Simulation summary

crystal	space group	case	method	result	measured
cubic perovskite CsMgCl3	Pm-3m	-	DFT (r2SCAN)	lowest optical-branch frequency at the BZ center (negative for an imaginary mode) 85.15 cm-1; linear CTE α$_{avg}$ (300 K) 25.18 ×10⁻⁶ K⁻¹; heat-capacity-weighted average of the mode Grüneisen parameters at 300 K 1.823; heat capacity C$_p$ at 300 K 123.80 J/(mol K); standard entropy at 298.15 K 188.10 J/(mol K)	-
BeCuInSe$_3$	Cm, no. 8	-	DFT (r2SCAN)	lowest optical-branch frequency at the BZ center (negative for an imaginary mode) 58.15 cm-1; linear CTE α$_{avg}$ (300 K) 8.524 ×10⁻⁶ K⁻¹; heat-capacity-weighted average of the mode Grüneisen parameters at 300 K 0.981; heat capacity C$_p$ at 300 K 137.70 J/(mol K); standard entropy at 298.15 K 203.34 J/(mol K)	-
Hf3In	Pm-3n	-	DFT (r2SCAN)	lowest optical-branch frequency at the BZ center (negative for an imaginary mode) 78.78 cm-1; linear CTE α$_{avg}$ (300 K) 9.034 ×10⁻⁶ K⁻¹; heat-capacity-weighted average of the mode Grüneisen parameters at 300 K 1.601; heat capacity C$_p$ at 300 K 100.72 J/(mol K); standard entropy at 298.15 K 170.12 J/(mol K)	-
TiNiSi-type TiPtGe	-	-	PET-OMAD-S (machine-learned potential)	lowest optical-branch frequency at the BZ center (negative for an imaginary mode) 62.96 cm-1; linear CTE α$_{avg}$ (300 K) 9.935 ×10⁻⁶ K⁻¹; heat-capacity-weighted average of the mode Grüneisen parameters at 300 K 2.042; heat capacity C$_p$ at 300 K 71.34 J/(mol K); standard entropy at 298.15 K 98.37 J/(mol K)	-
GeSi3O8	Pmmm	-	DFT (r2SCAN)	lowest optical-branch frequency at the BZ center (negative for an imaginary mode) 202.6 cm-1; linear CTE α$_{avg}$ (300 K) 4.186 ×10⁻⁶ K⁻¹; heat-capacity-weighted average of the mode Grüneisen parameters at 300 K 1.233; heat capacity C$_p$ at 300 K 175.4 J/(mol K); standard entropy at 298.15 K 112.10 J/(mol K)	-
InAlSb$_2$	Pmm2, no. 25	-	DFT (r2SCAN)	lowest optical-branch frequency at the BZ center (negative for an imaginary mode) 34.05 cm-1; linear CTE α$_{avg}$ (300 K) 4.256 ×10⁻⁶ K⁻¹; heat-capacity-weighted average of the mode Grüneisen parameters at 300 K 0.525; heat capacity C$_p$ at 300 K 94.08 J/(mol K); standard entropy at 298.15 K 154.80 J/(mol K)	-
VZn3	Pm-3m	-	DFT (PBEsol)	lowest optical-branch frequency at the BZ center (negative for an imaginary mode) 160.4 cm-1; linear CTE α$_{avg}$ (300 K) 12.16 ×10⁻⁶ K⁻¹; heat-capacity-weighted average of the mode Grüneisen parameters at 300 K 1.699; heat capacity C$_p$ at 300 K 96.24 J/(mol K); standard entropy at 298.15 K 121.96 J/(mol K)	-
half-Heusler ZrRhSb	-	-	DFT (r2SCAN)	lowest optical-branch frequency at the BZ center (negative for an imaginary mode) 183.6 cm-1; linear CTE α$_{avg}$ (300 K) 7.038 ×10⁻⁶ K⁻¹; heat-capacity-weighted average of the mode Grüneisen parameters at 300 K 1.670; heat capacity C$_p$ at 300 K 71.52 J/(mol K); standard entropy at 298.15 K 97.53 J/(mol K)	-
NbAl	P$\bar{6}$m2, no. 187	-	DFT (r2SCAN)	lowest optical-branch frequency at the BZ center (negative for an imaginary mode) 177.4 cm-1; linear CTE α$_{avg}$ (300 K) 6.904 ×10⁻⁶ K⁻¹; in-plane (⊥ c) coefficient of linear thermal expansion at 300 K 7.556 ×10⁻⁶ K⁻¹; CTE ∥ c at 300 K 5.601 ×10⁻⁶ K⁻¹; heat-capacity-weighted average of the mode Grüneisen parameters at 300 K 1.366; heat capacity C$_p$ at 300 K 46.68 J/(mol K)	-
AgAlTe$_2$	P$\bar{4}$m2, no. 115	-	PET-OMAD-S (machine-learned potential)	lowest optical-branch frequency at the BZ center (negative for an imaginary mode) 43.61 cm-1; linear CTE α$_{avg}$ (300 K) 6.599 ×10⁻⁶ K⁻¹; heat-capacity-weighted average of the mode Grüneisen parameters at 300 K 0.733; heat capacity C$_p$ at 300 K 95.08 J/(mol K); standard entropy at 298.15 K 167.36 J/(mol K)	-
HfNiCuIn	F-43m	-	PET-OMAD-S (machine-learned potential)	lowest optical-branch frequency at the BZ center (negative for an imaginary mode) 129.7 cm-1; linear CTE α$_{avg}$ (300 K) 13.07 ×10⁻⁶ K⁻¹; heat-capacity-weighted average of the mode Grüneisen parameters at 300 K 2.098; heat capacity C$_p$ at 300 K 98.44 J/(mol K); standard entropy at 298.15 K 152.12 J/(mol K)	-
BaO	P6$_3$/m, no. 176	-	DFT (PBEsol)	lowest optical-branch frequency at the BZ center (negative for an imaginary mode) 34.93 cm-1; linear CTE α$_{avg}$ (300 K) 0.848 ×10⁻⁶ K⁻¹; heat-capacity-weighted average of the mode Grüneisen parameters at 300 K 0.074; heat capacity C$_p$ at 300 K 45.72 J/(mol K); standard entropy at 298.15 K 70.66 J/(mol K)	BaO (Fm-3m): heat capacity 47.78 J/(mol K), standard entropy 72.1 J/(mol K) (298.15 K, evaluated compilation); BaO (NaCl type, Fm-3m): linear thermal expansion coefficient 12.8 10⁻⁶/K (mean coefficient on heating, labelled alpha-1000); BaO (rock salt, Fm-3m): Grüneisen parameter 1.598 (296 K)
Ag$_2$GaInS$_4$	I$\bar{4}$, no. 82	-	PET-OMAD-S (machine-learned potential)	lowest optical-branch frequency at the BZ center (negative for an imaginary mode) 29.55 cm-1; linear CTE α$_{avg}$ (300 K) 4.410 ×10⁻⁶ K⁻¹; heat-capacity-weighted average of the mode Grüneisen parameters at 300 K 0.495; heat capacity C$_p$ at 300 K 184.08 J/(mol K); standard entropy at 298.15 K 289.20 J/(mol K)	-
In$_2$PAs	P2$_1$/m, no. 11	-	PET-OMAD-S (machine-learned potential)	lowest optical-branch frequency at the BZ center (negative for an imaginary mode) 35.27 cm-1; linear CTE α$_{avg}$ (300 K) 6.672 ×10⁻⁶ K⁻¹; heat-capacity-weighted average of the mode Grüneisen parameters at 300 K 0.734; heat capacity C$_p$ at 300 K 93.52 J/(mol K); standard entropy at 298.15 K 145.76 J/(mol K)	-
ZrO2	P42/nmc	at 20 GPa	PET-OMAD-S (machine-learned potential)	lowest optical-branch frequency at the BZ center (negative for an imaginary mode) 168.5 cm-1; linear CTE α$_{avg}$ (300 K) 6.001 ×10⁻⁶ K⁻¹; in-plane (⊥ c) coefficient of linear thermal expansion at 300 K 5.716 ×10⁻⁶ K⁻¹; CTE ∥ c at 300 K 6.569 ×10⁻⁶ K⁻¹; heat-capacity-weighted average of the mode Grüneisen parameters at 300 K 1.770; heat capacity C$_p$ at 300 K 54.30 J/(mol K)	ZrO2 (tetragonal (Y-TZP), P42/nmc) at ambient pressure: linear thermal expansion coefficient 10 10⁻⁶/K (ceramic, yttria-stabilised); ZrO2 (tetragonal, P42/nmc) at ambient pressure: linear thermal expansion coefficient 11.4 10⁻⁶/K (along c, yttria-stabilised), heat capacity 51.6 J/(mol K) (ceramic, 298 K)
AgBiO$_3$	C2/m, no. 12	-	DFT (r2SCAN)	lowest optical-branch frequency at the BZ center (negative for an imaginary mode) 64.82 cm-1; linear CTE α$_{avg}$ (300 K) 8.227 ×10⁻⁶ K⁻¹; heat-capacity-weighted average of the mode Grüneisen parameters at 300 K 0.793; heat capacity C$_p$ at 300 K 105.50 J/(mol K); standard entropy at 298.15 K 138.75 J/(mol K)	-
WMo$_2$Ta	P4/mmm, no. 123	-	DFT (PBEsol)	lowest optical-branch frequency at the BZ center (negative for an imaginary mode) 115.6 cm-1; linear CTE α$_{avg}$ (300 K) 4.757 ×10⁻⁶ K⁻¹; in-plane (⊥ c) coefficient of linear thermal expansion at 300 K 4.524 ×10⁻⁶ K⁻¹; CTE ∥ c at 300 K 5.224 ×10⁻⁶ K⁻¹; heat-capacity-weighted average of the mode Grüneisen parameters at 300 K 1.594; heat capacity C$_p$ at 300 K 95.16 J/(mol K)	-
BeCd$_3$Te$_4$	I$\bar{4}$2m, no. 121	-	DFT (PBEsol)	lowest optical-branch frequency at the BZ center (negative for an imaginary mode) 41.32 cm-1; linear CTE α$_{avg}$ (300 K) 5.934 ×10⁻⁶ K⁻¹; heat-capacity-weighted average of the mode Grüneisen parameters at 300 K 0.637; heat capacity C$_p$ at 300 K 188.88 J/(mol K); standard entropy at 298.15 K 338.72 J/(mol K)	-
AgAl3As2Se2	P-4m2	-	PET-OMAD-S (machine-learned potential)	lowest optical-branch frequency at the BZ center (negative for an imaginary mode) 45.59 cm-1; linear CTE α$_{avg}$ (300 K) 4.986 ×10⁻⁶ K⁻¹; heat-capacity-weighted average of the mode Grüneisen parameters at 300 K 0.592; heat capacity C$_p$ at 300 K 181.92 J/(mol K); standard entropy at 298.15 K 262.72 J/(mol K)	-
MgCd$_2$O$_3$	P$\bar{3}$m1, no. 164	-	DFT (r2SCAN)	lowest optical-branch frequency at the BZ center (negative for an imaginary mode) 98.10 cm-1; linear CTE α$_{avg}$ (300 K) 11.54 ×10⁻⁶ K⁻¹; in-plane (⊥ c) coefficient of linear thermal expansion at 300 K 12.15 ×10⁻⁶ K⁻¹; CTE ∥ c at 300 K 10.32 ×10⁻⁶ K⁻¹; heat-capacity-weighted average of the mode Grüneisen parameters at 300 K 1.779; heat capacity C$_p$ at 300 K 129.48 J/(mol K)	-
MoB$_4$	P6$_3$/mmc, no. 194	-	PET-OMAD-S (machine-learned potential)	lowest optical-branch frequency at the BZ center (negative for an imaginary mode) 125.8 cm-1; linear CTE α$_{avg}$ (300 K) 5.673 ×10⁻⁶ K⁻¹; heat-capacity-weighted average of the mode Grüneisen parameters at 300 K 1.401; heat capacity C$_p$ at 300 K 74.85 J/(mol K); standard entropy at 298.15 K 52.25 J/(mol K)	MoB4 (phase not stated): linear thermal expansion coefficient 6.5 10⁻⁶/K
Ta$_2$O$_5$	Cmmm, no. 65	under 1.5 GPa pressure	DFT (PBEsol)	lowest optical-branch frequency at the BZ center (negative for an imaginary mode) 14.92 cm-1; linear CTE α$_{avg}$ (300 K) -1.551 ×10⁻⁶ K⁻¹; heat-capacity-weighted average of the mode Grüneisen parameters at 300 K -0.477; heat capacity C$_p$ at 300 K 133.21 J/(mol K); standard entropy at 298.15 K 143.22 J/(mol K)	Ta2O5 (phase not stated) at ambient pressure: linear thermal expansion coefficient 0.55 10⁻⁶/K, heat capacity 135.1 J/(mol K) (298 K); Ta2O5 (β) at ambient pressure: standard entropy 143.1 J/(mol K) (298 K)
RhAsTe	P2$_1$3, no. 198	-	DFT (PBEsol)	lowest optical-branch frequency at the BZ center (negative for an imaginary mode) 99.66 cm-1; linear CTE α$_{avg}$ (300 K) 7.138 ×10⁻⁶ K⁻¹; heat-capacity-weighted average of the mode Grüneisen parameters at 300 K 1.482; heat capacity C$_p$ at 300 K 70.62 J/(mol K); standard entropy at 298.15 K 91.89 J/(mol K)	-
SrLaAgIn	F-43m	-	PET-OMAD-S (machine-learned potential)	lowest optical-branch frequency at the BZ center (negative for an imaginary mode) 56.54 cm-1; linear CTE α$_{avg}$ (300 K) 17.18 ×10⁻⁶ K⁻¹; heat-capacity-weighted average of the mode Grüneisen parameters at 300 K 1.543; heat capacity C$_p$ at 300 K 100.76 J/(mol K); standard entropy at 298.15 K 206.84 J/(mol K)	-